Crystal & Space group & Functional & r2SCAN gap with SOC [eV] & measured \\
\hline
Fr$_{5}$BrF$_{4}$ & #12 & r2SCAN with spin–orbit coupling & 4.42 & - \\
KIO$_{3}$ & #161 & r2SCAN with spin–orbit coupling & 3.10 & KIO3 (P1): optical gap 4.02 eV (single crystal, 298 K, optical absorption edge) \\
K$_{4}$B$_{10}$O$_{15}$(OH)$_{4}$ & #15 & r2SCAN with spin–orbit coupling & 5.84 & - \\
NaCeAgSe$_{3}$ & #11 & r2SCAN with spin–orbit coupling & 0.23 & - \\
Cs5GeAs3 & Pnma & r2SCAN with spin–orbit coupling & 0.97 & - \\
TlGaSb$_{2}$O$_{8}$ & #65 & r2SCAN with spin–orbit coupling & 1.06 & - \\
La2OBr3 & C2/m & r2SCAN with spin–orbit coupling & 1.14 & - \\
Ra$_{3}$CaSn$_{2}$O$_{6}$ & #164 & r2SCAN with spin–orbit coupling & 2.14 & - \\
C$_{10}$H$_{12}$BrNO$_{3}$ & #4 & r2SCAN with spin–orbit coupling & 3.43 & - \\
AuF & #141 & r2SCAN with spin–orbit coupling & 0.57 & - \\
Ca3As2F & C2/c & r2SCAN with spin–orbit coupling & 1.02 & - \\
Rb$_{2}$PdIBr$_{3}$ & #38 & r2SCAN with spin–orbit coupling & 1.15 & - \\
PbO & #87 & r2SCAN with spin–orbit coupling & 1.61 & PbO (P4/nmm): band gap 1.94 eV (an indirect gap, at 300 K, by optical absorption, on a single crystal) \\
Ba$_{2}$CaS$_{3}$ & #164 & r2SCAN with spin–orbit coupling & 2.44 & - \\
CsLuTe$_{2}$ & #194 & r2SCAN with spin–orbit coupling & 1.32 & - \\
K$_{2}$SrZrSe$_{4}$ & #10 & r2SCAN with spin–orbit coupling & 1.04 & - \\